DFT results

TiZn₃ (P4/mmm, No. 123)
functional: HSE06
mean atomic volume: 15.0 Å³ per atom
experiment: TiZn3 (Pm-3m): volume = 15.20 Å³/atom (diffraction)

LaYAsS (R3m, No. 160)
functional: r2SCAN+rVV10
mean atomic volume: 24.9 Å³ per atom

TiAl (Cmcm, No. 63)
functional: HSEsol
mean atomic volume: 15.9 Å³ per atom

CaZrSb (P4/nmm)
functional: r2SCAN
mean atomic volume: 26.8 Å³ per atom

Cu₃In (I4/mmm, No. 139)
functional: optB88-vdW
mean atomic volume: 14.4 Å³ per atom

SrLaPd2Ge4 (Amm2)
functional: r2SCAN
mean atomic volume: 21.4 Å³ per atom

KBi(CO₃)₂ (P2₁, No. 4)
functional: rev-vdW-DF2
mean atomic volume: 14.8 Å³ per atom

orthorhombic KNbO₃
functional: r2SCAN
mean atomic volume: 13.0 Å³ per atom
experiment: volume = 12.94 Å³/atom (diffraction)

Hg5SeTe4 (I-4m2)
functional: PBEsol
mean atomic volume: 33.6 Å³ per atom

Co3Ir (Imm2)
functional: r2SCAN
mean atomic volume: 11.8 Å³ per atom

HgHfCl₆ (R3̄, No. 148), uniaxial strain ∥ [0001]: +1.5%
functional: PET-OMat-S (machine-learned potential)
mean atomic volume: 27.2 Å³ per atom

β-Ga₂Se₃, biaxial ε∥ = +1.5%, (010) plane
functional: PET-OMat-S (machine-learned potential)
mean atomic volume: 26.8 Å³ per atom
experiment: unstrained Ga2Se3 (Cc): volume = 24.56 Å³/atom (diffraction)

Nb₈V (I4/mmm, No. 139), uniaxial strain ∥ [001]: -2.4%
functional: PET-MAD-S 1.6 (machine-learned potential)
mean atomic volume: 17.6 Å³ per atom

CaYV2O6 (P21)
functional: r2SCAN+U
mean atomic volume: 11.0 Å³ per atom

ZnMoO₄ (I4₁/a, No. 88)
functional: PBEsol
mean atomic volume: 11.1 Å³ per atom
experiment: ZnMoO4 (P-1): volume = 14.27 Å³/atom (diffraction)

ZnTaNbO₆ (P3̄1c, No. 163)
functional: r2SCAN
mean atomic volume: 11.6 Å³ per atom

Ca₂MgAg₄Zn₃ (P4̄m2, No. 115)
functional: r2SCAN
mean atomic volume: 20.8 Å³ per atom

AlBNSb (P3m1, No. 156), under 2 GPa
functional: rev-vdW-DF2
mean atomic volume: 14.7 Å³ per atom

Sr₂Mn₄Si₃Ge (Amm2, No. 38)
functional: PBEsol
mean atomic volume: 17.2 Å³ per atom

PdₓRh₁₋ₓSi (x = 0.75) (Pnma, No. 62), random solid solution
functional: r2SCAN
mean atomic volume: 14.5 Å³ per atom

Mg4Al2Te7 (P21)
functional: r2SCAN
mean atomic volume: 33.5 Å³ per atom

Ba₄La₂RuSbO₁₂ (C2/m, No. 12)
functional: r2SCAN
mean atomic volume: 15.9 Å³ per atom

CoPtGe₄ (R3̄m, No. 166)
functional: r2SCAN
mean atomic volume: 16.3 Å³ per atom

BeCd₂HgSe₄ (Pmm2, No. 25)
functional: PBEsol+U
mean atomic volume: 25.1 Å³ per atom